First-principles data

Ta5B3C2 (space group Cmcm) | a learned potential, harmonic, on a structure that the potential relaxed and DFT didn't | upper-to-lower edge frequency ratio of the lowest phonon band gap (machine-learning potential, 1 if no gap) 1.7 | zero-point vibrational energy (ZPVE) from a machine-learning interatomic potential 70.1 meV/atom | S_vib (298 K, MLIP) 200 J/(mol K)
PdAu15 (space group P-6m2) | DFT (r2SCAN) | energy above the convex hull 11 meV/atom | cohesive energy of the solid 3.48 eV/atom | total DOS at the Fermi energy 0.31 per eV per atom | unrenormalized Sommerfeld coefficient γ0 11.7 mJ/(mol K²) | density 18.24 g/cm³ | E_form (SOC) -0.014 eV/atom
CuC10N4H4S4Cl2 (space group P-1) | r2SCAN+rVV10 | lattice vibrational entropy at 50 K 48 J/(mol K) | lattice vibrational entropy at 100 K 125 J/(mol K) | lattice vibrational entropy at 200 K 260 J/(mol K) | lattice vibrational entropy at 298 K 372 J/(mol K) | lattice vibrational entropy at 600 K 648 J/(mol K) | lattice vibrational entropy at 1000 K 905 J/(mol K)
HoCoGe2 (space group Cmcm) | DFT (r2SCAN) | energy above the convex hull 15 meV/atom | total DOS at the Fermi energy 0.41 per eV per atom | unrenormalized Sommerfeld coefficient γ0 3.88 mJ/(mol K²) | density 8.88 g/cm³
PrTiGe (space group P4/nmm) | DFT (r2SCAN) | energy above the convex hull 5 meV/atom | total DOS at the Fermi energy 0.50 per eV per atom | unrenormalized Sommerfeld coefficient γ0 3.54 mJ/(mol K²) | density 6.25 g/cm³ | total mag. moment w/o 4f contribution 0.00 μB per formula unit
beta-cobalt tetraborate (CoB4O7) | r2SCAN+U | heat capacity Cv at 50 K 7 J/(mol K) | heat capacity Cv at 100 K 34 J/(mol K) | heat capacity Cv at 200 K 95 J/(mol K) | heat capacity Cv at 298 K 149 J/(mol K) | heat capacity Cv at 600 K 239 J/(mol K) | heat capacity Cv at 1000 K 275 J/(mol K)
Zr2N (space group R-3m) | DFT (r2SCAN) | energy above the convex hull 76 meV/atom | cohesive energy of the solid 6.69 eV/atom | total DOS at the Fermi energy 0.34 per eV per atom | unrenormalized Sommerfeld coefficient γ0 2.40 mJ/(mol K²) | density 6.63 g/cm³
MoAl5 (space group Amm2) | PBEsol+DMFT | electronic specific heat coefficient 6.612 mJ/(mol K²)
K2UTe3O12 (space group R-3m) | DFT (r2SCAN) | energy above the convex hull 42 meV/atom | cohesive energy of the solid 4.41 eV/atom | total DOS at the Fermi energy 0.09 per eV per atom | unrenormalized Sommerfeld coefficient γ0 3.8 mJ/(mol K²) | density 5.04 g/cm³ | E_form (SOC) -1.733 eV/atom
CrNi9Sb2 (space group P4/mmm) | DFT (r2SCAN) | energy above the convex hull 37 meV/atom | cohesive energy of the solid 4.25 eV/atom | total DOS at the Fermi energy 0.72 per eV per atom | unrenormalized Sommerfeld coefficient γ0 20.4 mJ/(mol K²) | density 9.45 g/cm³ | E_form (SOC) -0.045 eV/atom
Ba3HfF10 (space group Cmcm) | DFT (r2SCAN) | lattice vibrational entropy at 50 K 45 J/(mol K) | lattice vibrational entropy at 100 K 130 J/(mol K) | lattice vibrational entropy at 200 K 287 J/(mol K) | lattice vibrational entropy at 298 K 403 J/(mol K) | lattice vibrational entropy at 600 K 631 J/(mol K) | lattice vibrational entropy at 1000 K 806 J/(mol K)
LuOs3B2 (space group P6/mmm) | DFT (r2SCAN) | energy above the convex hull 89 meV/atom | cohesive energy of the solid 7.21 eV/atom | total DOS at the Fermi energy 0.45 per eV per atom | unrenormalized Sommerfeld coefficient γ0 6.36 mJ/(mol K²) | density 16.2 g/cm³ | E_form (SOC) -0.367 eV/atom [experiment: Sommerfeld coefficient = 17.82 mJ/(mol K²) (below 5 K, from the heat capacity, on a polycrystal)]
1T-vanadium(IV) selenide (VSe2) (space group P-3m1), +4.5% shear strain between [1-100] and [11-20] | PBEsol+DMFT | electronic specific heat coefficient 12.330 mJ/(mol K²)
YPd3Ag2 (space group Cmmm) | DFT (r2SCAN) | energy above the convex hull 72 meV/atom | cohesive energy of the solid 4.21 eV/atom | total DOS at the Fermi energy 0.27 per eV per atom | unrenormalized Sommerfeld coefficient γ0 3.84 mJ/(mol K²) | density 9.98 g/cm³
amorphous W76La24 alloy | DFT (r2SCAN) (remark: a learned potential made the glass; the alloy has partly unmixed) | vibrational contribution to the entropy at 300 K 5.10 k_B per atom | ZPE 21.8 meV/atom
Cs4KZn3F12 (space group Im-3m) | DFT (r2SCAN) | energy above the convex hull 12 meV/atom | cohesive energy of the solid 3.64 eV/atom | total DOS at the Fermi energy 0.28 per eV per atom | unrenormalized Sommerfeld coefficient γ0 13.0 mJ/(mol K²) | density 4.97 g/cm³